{"formula": "W7Ta", "sg": "P-4m2", "xc": "PET-MAD-S 1.6 (machine-learned potential)", "remark": "without LO-TO splitting", "highest zone-center phonon [cm-1]": 248}
{"formula": "CsBiMgSe3", "sg": "Cmcm", "xc": "r²SCAN+rVV10", "remark": "without LO-TO splitting", "highest zone-center phonon [cm-1]": 327}
{"formula": "L12 LaPd3", "sg": "Pm-3m", "xc": "PBEsol", "remark": "without LO-TO splitting", "highest zone-center phonon [cm-1]": 160}
{"formula": "wurtzite GaN", "sg": "P63mc", "case": "+0.75% biaxial strain in the (0001) plane", "measured": "unstrained GaN (P63mc): highest zone-centre phonon = 692 cm⁻¹ (300 K, inelastic x-ray scattering)", "xc": "PBEsol", "remark": "without LO-TO splitting", "highest zone-center phonon [cm-1]": 674}